First-principles data

tetragonal Ti3Si [I-4] by r²SCAN -> formation energy relative to the convex hull 23 meV atom⁻¹, atomization energy per atom 5.19 eV/atom, density of states at the Fermi level 0.90 per eV per atom, unenhanced Sommerfeld coefficient γ 8.44 mJ/(mol K²), ρ 4.38 g cm⁻³
orthorhombic TiCrCo [Amm2] by r²SCAN -> formation energy relative to the convex hull 225 meV atom⁻¹, atomization energy per atom 4.35 eV/atom, density of states at the Fermi level 0.88 per eV per atom, unenhanced Sommerfeld coefficient γ 6.24 mJ/(mol K²), ρ 6.83 g cm⁻³
orthorhombic Mg6CuAu5 [Cmmm] by r²SCAN -> formation energy relative to the convex hull 16 meV atom⁻¹, atomization energy per atom 3.13 eV/atom, density of states at the Fermi level 0.26 per eV per atom, unenhanced Sommerfeld coefficient γ 7.4 mJ/(mol K²), ρ 9.64 g cm⁻³, E_form (SOC) -0.531 eV/atom
orthorhombic Au4In2SnSb [Fmmm] by r²SCAN -> formation energy relative to the convex hull 50 meV atom⁻¹, atomization energy per atom 3.18 eV/atom, density of states at the Fermi level 0.37 per eV per atom, unenhanced Sommerfeld coefficient γ 7.04 mJ/(mol K²), ρ 11.37 g cm⁻³, E_form (SOC) -0.136 eV/atom
tetragonal La2RhPdAs2O2 [P-4m2] by r²SCAN -> formation energy relative to the convex hull 16 meV atom⁻¹, atomization energy per atom 5.70 eV/atom, density of states at the Fermi level 0.40 per eV per atom, unenhanced Sommerfeld coefficient γ 7.52 mJ/(mol K²), ρ 7.48 g cm⁻³
AuGaSn [P4/nmm] by r²SCAN -> formation energy relative to the convex hull 51 meV atom⁻¹, atomization energy per atom 3.29 eV/atom, density of states at the Fermi level 0.33 per eV per atom, unenhanced Sommerfeld coefficient γ 2.34 mJ/(mol K²), ρ 9.69 g cm⁻³, E_form (SOC) -0.129 eV/atom
monoclinic Ce2Cu2Cd [C2/m] by r²SCAN -> formation energy relative to the convex hull 0.0 meV atom⁻¹, atomization energy per atom 3.56 eV/atom, density of states at the Fermi level 0.93 per eV per atom, unenhanced Sommerfeld coefficient γ 10.95 mJ/(mol K²), ρ 7.42 g cm⁻³
orthorhombic Cu6ZnIn [Pmm2] by r²SCAN -> formation energy relative to the convex hull 28 meV atom⁻¹, atomization energy per atom 3.43 eV/atom, density of states at the Fermi level 0.28 per eV per atom, unenhanced Sommerfeld coefficient γ 5.20 mJ/(mol K²), ρ 9.06 g cm⁻³
monoclinic Hf2Ti4Sn3C3 [C2/c] by r²SCAN -> formation energy relative to the convex hull 13 meV atom⁻¹, atomization energy per atom 6.14 eV/atom, density of states at the Fermi level 0.42 per eV per atom, unenhanced Sommerfeld coefficient γ 11.9 mJ/(mol K²), ρ 8.28 g cm⁻³, E_form (SOC) -0.798 eV/atom
tetragonal La2CoRh4P3 [P-4m2] by r²SCAN -> formation energy relative to the convex hull 73 meV atom⁻¹, atomization energy per atom 5.50 eV/atom, density of states at the Fermi level 0.57 per eV per atom, unenhanced Sommerfeld coefficient γ 13.5 mJ/(mol K²), ρ 8.25 g cm⁻³
monoclinic Sc8GaSn2 [C2/m] by r²SCAN -> formation energy relative to the convex hull 115 meV atom⁻¹, atomization energy per atom 4.18 eV/atom, density of states at the Fermi level 0.86 per eV per atom, unenhanced Sommerfeld coefficient γ 22.4 mJ/(mol K²), ρ 4.33 g cm⁻³, E_form (SOC) -0.405 eV/atom
orthorhombic V6Mo5Cr [Cmmm] by r²SCAN -> formation energy relative to the convex hull 24 meV atom⁻¹, atomization energy per atom 5.06 eV/atom, density of states at the Fermi level 0.62 per eV per atom, unenhanced Sommerfeld coefficient γ 17.4 mJ/(mol K²), ρ 8.23 g cm⁻³
Sr3Zn3Ga2 [Cmcm] by r²SCAN -> formation energy relative to the convex hull 18 meV atom⁻¹, atomization energy per atom 2.29 eV/atom, density of states at the Fermi level 0.49 per eV per atom, unenhanced Sommerfeld coefficient γ 9.28 mJ/(mol K²), ρ 4.89 g cm⁻³
tetragonal ScZr2Cu [I4/mmm] by r²SCAN -> formation energy relative to the convex hull 50 meV atom⁻¹, atomization energy per atom 4.91 eV/atom, density of states at the Fermi level 0.99 per eV per atom, unenhanced Sommerfeld coefficient γ 9.32 mJ/(mol K²), ρ 5.98 g cm⁻³
Ca3Ni6Sb5 [Pmmn] by r²SCAN -> formation energy relative to the convex hull 7 meV atom⁻¹, atomization energy per atom 3.90 eV/atom, density of states at the Fermi level 0.59 per eV per atom, unenhanced Sommerfeld coefficient γ 19.3 mJ/(mol K²), ρ 6.67 g cm⁻³, E_form (SOC) -0.544 eV/atom
orthorhombic Sr2PdSb3 [Pmm2] by r2SCAN+rVV10 -> formation energy relative to the convex hull 120 meV atom⁻¹, atomization energy per atom 3.61 eV/atom, density of states at the Fermi level 0.32 per eV per atom, unenhanced Sommerfeld coefficient γ 4.50 mJ/(mol K²), ρ 5.96 g cm⁻³, E_form (SOC) -0.823 eV/atom
tetragonal BaCoIrGe2 [I-4m2] by r²SCAN -> formation energy relative to the convex hull 40 meV atom⁻¹, atomization energy per atom 4.83 eV/atom, density of states at the Fermi level 0.26 per eV per atom, unenhanced Sommerfeld coefficient γ 3.05 mJ/(mol K²), ρ 8.59 g cm⁻³, E_form (SOC) -0.492 eV/atom
La3Rh8Bi [R3m] by r²SCAN -> formation energy relative to the convex hull 51 meV atom⁻¹, atomization energy per atom 5.34 eV/atom, density of states at the Fermi level 0.55 per eV per atom, unenhanced Sommerfeld coefficient γ 15.6 mJ/(mol K²), ρ 10.81 g cm⁻³, E_form (SOC) -0.528 eV/atom
tetragonal TiCuGe [I4/mmm] by r²SCAN -> formation energy relative to the convex hull 0.0 meV atom⁻¹, atomization energy per atom 4.64 eV/atom, density of states at the Fermi level 0.31 per eV per atom, unenhanced Sommerfeld coefficient γ 2.22 mJ/(mol K²), ρ 7.05 g cm⁻³
monoclinic Au3InGe [P21/m] by r²SCAN -> formation energy relative to the convex hull 97 meV atom⁻¹, atomization energy per atom 3.33 eV/atom, density of states at the Fermi level 0.35 per eV per atom, unenhanced Sommerfeld coefficient γ 4.15 mJ/(mol K²), ρ 12.71 g cm⁻³, E_form (SOC) -0.023 eV/atom
orthorhombic Ba2PtAuAl4 [Amm2] by r²SCAN -> formation energy relative to the convex hull 16 meV atom⁻¹, atomization energy per atom 4.16 eV/atom, density of states at the Fermi level 0.50 per eV per atom, unenhanced Sommerfeld coefficient γ 9.36 mJ/(mol K²), ρ 6.45 g cm⁻³, E_form (SOC) -0.725 eV/atom
monoclinic Ni2RhSi2 [C2/m] by r²SCAN -> formation energy relative to the convex hull 96 meV atom⁻¹, atomization energy per atom 5.38 eV/atom, density of states at the Fermi level 0.39 per eV per atom, unenhanced Sommerfeld coefficient γ 4.65 mJ/(mol K²), ρ 7.66 g cm⁻³
tetragonal La2AlSb4 [P-4m2] by r2SCAN+rVV10 -> formation energy relative to the convex hull 31 meV atom⁻¹, atomization energy per atom 4.26 eV/atom, density of states at the Fermi level 0.26 per eV per atom, unenhanced Sommerfeld coefficient γ 4.20 mJ/(mol K²), ρ 6.40 g cm⁻³, E_form (SOC) -0.920 eV/atom
hexagonal Sr3Ga4Al2 [P-6m2] by r²SCAN -> formation energy relative to the convex hull 13 meV atom⁻¹, atomization energy per atom 3.15 eV/atom, density of states at the Fermi level 0.42 per eV per atom, unenhanced Sommerfeld coefficient γ 8.82 mJ/(mol K²), ρ 4.15 g cm⁻³
cubic USi3 [Pm-3m] by r²SCAN -> formation energy relative to the convex hull 13 meV atom⁻¹, density of states at the Fermi level 0.46 per eV per atom, unenhanced Sommerfeld coefficient γ 4.28 mJ/(mol K²), ρ 8.20 g cm⁻³, E_form (SOC) -0.335 eV/atom; vs experiment: Sommerfeld coefficient 14 mJ/(mol K²), density 8.15 g/cm³ (L12 type, X-ray), formation enthalpy -31.2 kcal/mol (298 K)
monoclinic La3Ni4Ga7 [C2/m] by r²SCAN -> formation energy relative to the convex hull 89 meV atom⁻¹, atomization energy per atom 4.15 eV/atom, density of states at the Fermi level 0.55 per eV per atom, unenhanced Sommerfeld coefficient γ 18.3 mJ/(mol K²), ρ 7.44 g cm⁻³
tetragonal Ba2SrAg3O6 [P4/mmm] by r²SCAN -> formation energy relative to the convex hull 64 meV atom⁻¹, atomization energy per atom 4.20 eV/atom, density of states at the Fermi level 0.39 per eV per atom, unenhanced Sommerfeld coefficient γ 10.9 mJ/(mol K²), ρ 6.27 g cm⁻³
YB2C2 [P4/mbm] by r²SCAN -> formation energy relative to the convex hull 0.0 meV atom⁻¹, atomization energy per atom 6.88 eV/atom, density of states at the Fermi level 0.18 per eV per atom, unenhanced Sommerfeld coefficient γ 2.15 mJ/(mol K²), ρ 4.39 g cm⁻³; vs experiment: Sommerfeld coefficient 3.15 mJ/(mol K²) (below 1.6 K, by heat capacity, on a textured polycrystal)
monoclinic KCu3Cl6 [C2/m] by r2SCAN+U -> formation energy relative to the convex hull 49 meV atom⁻¹, density of states at the Fermi level 0.23 per eV per atom, unenhanced Sommerfeld coefficient γ 5.4 mJ/(mol K²), ρ 3.28 g cm⁻³
monoclinic Cs2Sn2Sb2Te [C2/m] by r2SCAN+rVV10 -> formation energy relative to the convex hull 103 meV atom⁻¹, atomization energy per atom 2.85 eV/atom, density of states at the Fermi level 0.26 per eV per atom, unenhanced Sommerfeld coefficient γ 4.27 mJ/(mol K²), ρ 4.75 g cm⁻³, E_form (SOC) -0.479 eV/atom
tetragonal CoIr [P4/mmm] by r²SCAN -> formation energy relative to the convex hull 67 meV atom⁻¹, atomization energy per atom 5.86 eV/atom, density of states at the Fermi level 0.96 per eV per atom, unenhanced Sommerfeld coefficient γ 4.54 mJ/(mol K²), ρ 16.51 g cm⁻³, E_form (SOC) 0.058 eV/atom
tetragonal LaZrGa [P4/nmm] by r²SCAN -> formation energy relative to the convex hull 66 meV atom⁻¹, atomization energy per atom 4.60 eV/atom, density of states at the Fermi level 0.95 per eV per atom, unenhanced Sommerfeld coefficient γ 6.75 mJ/(mol K²), ρ 6.30 g cm⁻³